Calculated properties

r2SCAN+rVV10 gives thiospinel CuTi2S4 in Fd-3m a computed band gap of 0.00 eV. In experiments on CuTi2S4 (Fd-3m), the band gap is 0 eV (a metal, no gap).